DFT results

1. Mg3ZnSe4 in Pmn21: HSE06 hybrid DFT calculated VBM–CBM gap 3.31 eV
2. CrP2 in P-6m2: DFT-LDA calculated VBM–CBM gap 0.00 eV
3. Pb2YNbO6 in No. 12, on the lattice of Pb2LaNbO6: M06-SX calculated VBM–CBM gap 3.71 eV
4. CO2 in C2: HSE06 hybrid DFT calculated VBM–CBM gap 9.95 eV
5. Ag3AmS3 in No. 148: HSE06 hybrid DFT calculated VBM–CBM gap 0.77 eV
6. BaCo2Sn4O11 in No. 15: r2SCAN+U calculated VBM–CBM gap 1.68 eV
7. TaNiS3 in P21/m: HSE06 hybrid DFT calculated VBM–CBM gap 0.00 eV
8. Sr2NiTiO6 in No. 225: HSE06 hybrid DFT calculated VBM–CBM gap 1.62 eV
9. SrCa2Rh in No. 63: r2SCAN meta-GGA calculated VBM–CBM gap 0.00 eV
10. AlRhCl6 in No. 5: HSE06 hybrid DFT calculated VBM–CBM gap 3.47 eV
11. Hg5S4Te in No. 160: r2SCAN+D3(BJ)-ATM calculated VBM–CBM gap 0.00 eV
12. C7H6F2 in No. 14: HSE06 hybrid DFT calculated VBM–CBM gap 5.31 eV
13. Hf6ScGaN in No. 156: HISS calculated VBM–CBM gap 0.00 eV
14. Tl2VSe2F in No. 11: HSE06 hybrid DFT calculated VBM–CBM gap 1.24 eV
15. Al2B5N6P in No. 160, +1.5% biaxial strain in the (0001) plane: HSE06 hybrid DFT calculated VBM–CBM gap 0.58 eV
16. CrNi5 in No. 65: HSE06 hybrid DFT calculated VBM–CBM gap 0.00 eV
17. Ca2Pt3Ga4Ge in No. 115: r2SCAN meta-GGA calculated VBM–CBM gap 0.00 eV
18. CuCo5 in No. 189: HISS calculated VBM–CBM gap 0.00 eV
19. Ca2Ag4In3 in No. 164: r2SCAN meta-GGA calculated VBM–CBM gap 0.00 eV
20. FeIn2Te4 in No. 121: HSE06 hybrid DFT calculated VBM–CBM gap 1.48 eV
21. LiIn5S4Se4 in No. 111, +2% uniaxial strain along [110], other dimensions held: HSE06 hybrid DFT calculated VBM–CBM gap 2.05 eV
22. Na2AgInSe2 in No. 187, on the lattice of Na2AgAuSe2: HSE06 hybrid DFT calculated VBM–CBM gap 0.00 eV
23. InGa4P4Sb in No. 44, -1% biaxial strain in the (001) plane: r2SCAN meta-GGA calculated VBM–CBM gap 0.45 eV
24. CsCl-type cobalt monosilicide, -1.5% biaxial strain in the (001) plane: rSCAN calculated VBM–CBM gap 0.00 eV
25. Sr3Cr2O8 in No. 2: HSE06 hybrid DFT calculated VBM–CBM gap 2.16 eV
26. Ga4Sb2O9 in No. 55: r2SCAN meta-GGA calculated VBM–CBM gap 3.28 eV
27. La3Zn2 in P4/mmm: r2SCAN meta-GGA calculated VBM–CBM gap 0.00 eV
28. rhombohedral caesium germanium chloride in No. 160, on the r2SCAN+rVV10 structure: G0W0@r2SCAN calculated VBM–CBM gap 3.38 eV
29. CdZn3Se3Te in No. 8, -3% uniaxial strain along [001]: HSE06 hybrid DFT calculated VBM–CBM gap 1.40 eV
30. chalcopyrite CuGaSe2 in I-42d, at 2 GPa: r2SCAN0 calculated VBM–CBM gap 2.37 eV [measured: CuGaSe2 (I-42d) at ambient pressure: band gap = 1.7 eV (experimental value quoted from Samanta)]
31. Ti2Au2In in No. 127: r2SCAN meta-GGA calculated VBM–CBM gap 0.00 eV
32. SrCu2Au4 in No. 139: HSE06 hybrid DFT calculated VBM–CBM gap 0.00 eV